- KNbO3 (cubic perovskite, Pm-3m, Z = 1, 753 K): unit cell volume (experimental) 65.09 Å³
- Ag3SI (R3, hexagonal axes, Z = 3, diffraction): unit cell volume (experimental) 345.9 Å³
- CaZn2As2 (P-3m1, 5 atoms per cell, diffraction): unit cell volume (experimental) 105.2 Å³
- Zr2Al (Ni2In type, P63/mmc, Z = 2): unit cell volume (experimental) 123 Å³